r2SCAN meta-GGA gives CaGa2Al2 (space group P4/nmm) a mean interband ε2 from 800 to 2500 nm of 20.

r2SCAN meta-GGA predicts that HfLi₂O₃ (space group C2/c, no. 15) has an electron density of states mass of 0.86 m_e, an effective density of conduction states at 300 K of 2e+19 per cm³, a distance to the next conduction band of 1.23 eV, a hole mass of 2.1 m_e, a hole density of states mass of 2.1 m_e and an effective density of valence states at 300 K of 7.8e+19 per cm³.

SevenNet-0 (machine-learned potential) predicts that paramontroseite VO2 (space group Pnma) (+2.4% biaxial strain in the (010) plane, other dimensions held) (remark: doubtful: it relaxed to a cell whose proportions differ from the given one's by over 8%) has an energy relative to the unstrained cell of 7.846 meV/atom and a mean in-plane stress, positive in tension of 3.190 GPa.

LDA+U gives FeO₆Pb₂Ta (space group Pmm2, no. 25) (uniaxial [001] strain of +2%) (remark: not the ground state) a largest spin moment on one atom of 4.156 μB. When unstrained FeO6Pb2Ta (alloy, R3m) is measured, the ordered moment is 3.08 μB (for Fe, 10 K, neutron powder diffraction).

r²SCAN+rVV10 predicts that La₂Te₄Y (space group I4̄2d, no. 122) has a states at the Fermi level per eV per atom of its element (La 5d) of 1.30, a states at the Fermi level per eV per atom of its element (La 4f) of 0.37, a states at the Fermi level per eV per atom of its element (Y 4d) of 1.41, a states at the Fermi level per eV per atom of its element (Te 5s) of 0.022 and a states at the Fermi level per eV per atom of its element (Te 5p) of 0.10.

r2SCAN meta-GGA gives BaCu₁₂Si₆ (space group R3̄m, no. 166) a unscreened plasma energy of free electrons of 3.23 eV, a lowest plasmon of 14.38 eV, a plasmonic quality −ε1/ε2 at 633 nm of 0.03, a sunlight absorbed by an opaque piece of 41 %, a daylight through a 10 nm film of 26 % and a width of hyperbolic range of 0.00 eV.

r2SCAN meta-GGA gives Lu4Ru7Ge6 (space group Im-3m) an electrons per atom (filled shells, Ge 4s) of 1.3, a band centre from the Fermi level (filled shells, Ge 4s) of -8.98 eV, an electrons per atom (filled shells, Ge 4p) of 2.8 and a band centre from the Fermi level (filled shells, Ge 4p) of -3.17 eV.

r2SCAN meta-GGA predicts that Ga₁₂InZn₆ (space group R3̄m, no. 166) has an electrons per atom (filled shells, Ga 4s) of 1.3, a band centre from the Fermi level (filled shells, Ga 4s) of -5.92 eV, an electrons per atom (filled shells, Ga 4p) of 2.3 and a band centre from the Fermi level (filled shells, Ga 4p) of -3.95 eV.